Simulation summary

## InBa2 (#139)
r2SCAN meta-GGA results
Ba–In nearest-neighbor distance: 3.64 Å

## IrRu5Zr6 (#71)
r2SCAN meta-GGA results
mean Bader charge on zirconium atoms: 1.58 e
mean Bader charge on ruthenium atoms: -1.50 e
mean Bader charge on iridium atoms: -2.00 e

## In3PO4 (#173)
r2SCAN meta-GGA results
maximum longitudinal piezoelectric stress coefficient: 0.12 C/m²
maximum longitudinal piezoelectric coefficient d33*: 3.0 pC/N
maximum piezoelectric strain constant in shear: 4.0 pC/N
abs(dh): 0.3 pC/N
maximum longitudinal piezoelectric voltage coefficient g33*: 16.9 mV m/N
(k_t²)_max: 0.1 %

## Cu2K2Cl5 (#46)
r²SCAN+U+rVV10 results
K 3p PDOS per atom integrated over occupied states: 6.0
K 3p-band center vs. EF (occupied states): -12.73 eV
Cu 3d PDOS per atom integrated over occupied states: 9.6
Cu 3d-band center vs. EF (occupied states): -2.83 eV
Cl 3p PDOS per atom integrated over occupied states: 5.6
Cl 3p-band center vs. EF (occupied states): -3.04 eV

## InGaZnO4 glass, Nb_Zn, mean value for the sites sampled
HSE06 hybrid DFT results
remark: this method failed its lab check; a learned potential made the glass; only 2 of 6 sites gave a value
charge-state transition level (2+/3+) referenced to the VBM: 3.36 eV

## Ba5As2PO (#36)
r²SCAN+rVV10 results
splitting between the top valence band and the next same-spin band: 0.01 eV

## β-CrHgO4
r2SCAN meta-GGA results
mean on-site interatomic force constant (IFC) for Hg: 117 N/m
mean on-site interatomic force constant (IFC) for Cr: 936 N/m
mean on-site interatomic force constant (IFC) for O: 240 N/m

## Ti3C2Sb (#194), Sb-121 Mossbauer data
r2SCAN meta-GGA results
Sb Mössbauer shift δ (w.r.t. InSb): -0.19 mm/s
Sb Mössbauer quadrupole coupling constant e²qQ: 11.67 mm/s
electric field gradient (EFG) Vzz at antimony nuclei: -26.6 ×10²¹ V/m²
ηQ(Sb): 0.00

## Cr (110) deposited on Ti-ended TiB2 (0001)
r²SCAN+rVV10 results
interfacial work of separation: 4.56 J/m^2
W_adh (upper limit 2 × metal surface energy): 4.56 J/m^2
interlayer distance at the interface: 2.39 Å

## NaBiMgBr6 (P-31c)
r²SCAN+rVV10 results
in-plane (ab) hole effective mass: 2.3 mₑ
effective mass of holes in the c direction: 6.0 mₑ

## NbFeNi2O6 (#146), for T = 300 K
r²SCAN+U results
κ_lat: 8.5 W/mK
lattice thermal conductivity without isotope scattering: 8.6 W/mK
κph with boundary scattering for 100 nm grains: 5.3 W/mK
lattice heat diffusivity: 2.8 mm²/s
heat capacity at constant volume (Cv): 3.06 MJ/(m³ K)
heat-capacity-weighted mean anharmonic linewidth relative to frequency (%): 2.0

## Ni3YP2 (#12)
r2SCAN meta-GGA results
Y 4d projected DOS at the Fermi level (states/eV per Y atom): 0.51
Ni 3d projected DOS at the Fermi level (states/eV per Ni atom): 0.85
P 3p projected DOS at the Fermi level (states/eV per P atom): 0.34

## Fe4ScSi2 (#58)
r2SCAN meta-GGA results
C44: 85.2 GPa
C55: 123 GPa
C66: 106 GPa

## Sn3GaAu4La2 (#115)
r2SCAN meta-GGA results
Drude plasma frequency: 4.71 eV
rms electron group velocity at EF: 7.39 ×10⁵ m/s
product of electrical resistivity ρ and carrier mean free path λ: 17.3 ×10⁻¹⁶ Ω m²
lowest free-carrier plasma energy: 3.82 eV
maximum plasma frequency: 5.10 eV
ρλ product along the best axis: 14.8 ×10⁻¹⁶ Ω m²

## AlLuCdSe3Te (#1)
DFT (PBEsol) results
static relative permittivity: 9.6

## Sc2GeAt2 (#166)
r²SCAN+rVV10 results
C11: 89.2 GPa
C12: 23.1 GPa
C13: 11.6 GPa
C33: 39.4 GPa
C44: 9.2 GPa
C14: -2.9 GPa

## NiSbF5 (#2)
r²SCAN+U results
F_vib(50 K): 48 meV/atom
F_vib(100 K): 45 meV/atom
F_vib(200 K): 31 meV/atom
F_vib(298 K): 8 meV/atom
F_vib(600 K): -101 meV/atom
F_vib(1000 K): -304 meV/atom

## B1 ZrN, dilute Al impurity
r2SCAN meta-GGA results
remark: it replaces Zr
solution energy E_sol at solute saturation: 1.74 eV
volume difference relative to the pure host: -5.8 Å³ per solute atom

## Pd5MgAs (#123), (001)-oriented surface, top layer a half-occupied layer of As, then 2 Pd
r2SCAN meta-GGA results
directionally averaged tensile surface stress: 0.6 N/m

## Rb2CO3 (P21/c)
DFT (PBEsol) results
volume per atom: 18.0 Å³/atom
measured: volume = 17.98 Å³/atom (diffraction)

## Ba3Ag2Zn2P4 (P-3m1)
r²SCAN+SOC results
remark: The undoped crystal's own electrons and holes change the coefficient by 10 μV/K or more up to 10²⁰ per cm³ at 300 K, up to 10²⁰ at 600 K and up to 10²⁰ at 900 K, and the second set's often at heavier doping and lower temperature too. Those values hang on the overlap, and on giving electrons and holes the same relaxation time. r2SCAN can close a real gap
electrical conductivity per relaxation time σ/τ of the undoped material at room temperature: 13 ×10¹⁸ per Ω m s
electrical conductivity per relaxation time σ/τ of the undoped material at 600 K: 15 ×10¹⁸ per Ω m s
electrical conductivity per relaxation time σ/τ of the undoped material at 900 K: 17 ×10¹⁸ per Ω m s

## W2LaRbO8 (#12), Mg_La
DD-RSH-CAM results
charge-state transition level (2+/3+) referenced to the VBM: 0.70 eV
charge-state transition level (2+/3+) under the CBM: 6.00 eV

## Ta2S (#57)
r2SCAN meta-GGA results
root-mean-square displacement of Ta along one axis at 0 K: 0.028 Å
root-mean-square displacement of S along one axis at 0 K: 0.045 Å

## InSe3 (#1)
r²SCAN+SOC results
spin splitting of the valence band: 11 meV
k-linear spin-splitting coefficient of the valence band: 0.13 eV Å
conduction-band spin splitting: 34 meV